Simulation summary

| Crystal | Symmetry | Case | experimental value | Theory | Remark | Result |
|---|---|---|---|---|---|---|
| CaIn2O4 | Fd-3m | Ni on In's site, in the growth that favours it most | - | r2SCAN with HSE06 band edges | - | defect formation energy ΔHD,q (q = +1, EF = EV) -0.86 eV; defect formation energy ΔHD,q (q = 0, EF = EV) 0.98 eV; defect formation energy ΔHD,q (q = -1, EF = EV) 3.30 eV |
| alpha-quartz GeO2 | P3121 | P on Ge's site next to a vacancy of O | - | HSE06 hybrid DFT | - | metastable (2+/+) CTL above the VBM 1.69 eV; metastable (2+/+) CTL below the CBM 3.78 eV |
| Sc8P3NS3 | R-3m | - | - | r2SCAN meta-GGA | - | CIELAB lightness L* 58; a* coordinate in CIELAB color space 1; b* value -7; CIELAB chroma 7 |
| C11H14O4 | P21 | - | - | r2SCAN+rVV10 | - | average Bader volume of C 9.0 Å3; average Bader volume of H 5.3 Å3; average Bader volume of O 15.0 Å3 |
| a-Hf0.53Sr0.3Sc0.17O1.615 | - | - | - | r2SCAN+rVV10 | a learned potential made the glass | high-frequency relative permittivity (ε∞) 3.89; static relative permittivity 17.1 |
| Fe4Ir | I4/m | - | - | r2SCAN meta-GGA | - | total magnetic moment per atom 2.40 μB/atom |
| VCr3Ni12 | P4/mmm | - | - | r2SCAN meta-GGA | - | density of electronic states at εF 0.86 per eV per atom |
| NiSbAs | Pmn21 | - | - | r2SCAN meta-GGA | - | elastic constant C44 74.8 GPa; elastic constant C55 45.8 GPa; elastic constant C66 67.0 GPa |
| CdBeTe2 | I-42d | Co on Cd's site | - | r2SCAN+rVV10 with HSE06 band edges | - | (0/−) CTL above the VBM 1.50 eV; (0/−) CTL below the CBM 1.24 eV |
| Fd-3m MgAl2O4(111) on P63/mmc Al5C3N(0001) | - | - | - | r2SCAN+rVV10 | - | ideal work of separation (W_sep) 1.96 J m-2; minimum atom–atom distance between film and substrate 1.91 angstrom; interface dipole (ID) -1.93 eV |
| Rb2CeNd2Se6 | C2/m | - | - | HSE06 hybrid DFT | 4f levels left out | computed smallest direct band-gap energy Eg,dir 2.15 eV |
| ScGaSiO5 | P-1 | - | - | r2SCAN meta-GGA | - | calculated density 4.25 g/cm³; formation energy with respect to competing phases 63 meV per atom; atomization energy per atom 6.17 eV per atom |
| ScRh7 | Fm-3m | - | - | r2SCAN meta-GGA | - | ε1 at 633 nm -29; ε″(633 nm) 25 |
| MgIn19 | P4/mmm | - | - | r2SCAN meta-GGA | - | average Bader volume of Mg 8.9 Å3; average Bader volume of In 26.8 Å3 |
| tetradymite-type Bi2Se2Te | - | +0.75% biaxial strain in the (0001) plane | unstrained Bi2Se2Te (R-3m): volume 29.43 Å³/atom (diffraction) | PET-OMat-S+D3(BJ) (machine-learned potential) | - | volume per atom 30.3 Å³/atom |
| CaNi5 | Imma | - | - | r2SCAN meta-GGA | - | site-projected magnetic moment of Ca -0.05 μ_B |